DFT results

Compound  Space group  Method  Constant-pressure heat capacity C_p at room temperature computed with the r2SCAN functional [J/(mol K)]  experiment
trigonal CuNaSr  No. 164  r2SCAN, quasi-harmonic to first order, at constant pressure, with the electrons' part, if any  75.9  -
Dy3Cu3Sb4  I-43d  r2SCAN, quasi-harmonic to first order, at constant pressure, with the electrons' part, if any  247  -
Co3Al2B2  Cmmm  r2SCAN, quasi-harmonic to first order, at constant pressure, with the electrons' part, if any  141.4  -
monoclinic S5Sc2Zr  No. 12  r2SCAN, quasi-harmonic to first order, at constant pressure, with the electrons' part, if any  181.6  -
monoclinic Mo2O12Y5  No. 12  r2SCAN, quasi-harmonic to first order, at constant pressure, with the electrons' part, if any  376  -
tetragonal BaMn2P2  No. 139  r2SCAN, quasi-harmonic to first order, at constant pressure, with the electrons' part, if any  117.5  heat capacity = 122.7 J/(mol K) (ThCr2Si2-type tetragonal, single crystal, 291 K, heat capacity)
trigonal As2CaO6  No. 162  r2SCAN, quasi-harmonic to first order, at constant pressure, with the electrons' part, if any  156.6  -
cubic Ni3Sb  No. 221  r2SCAN, quasi-harmonic to first order, at constant pressure, with the electrons' part, if any  100.0  -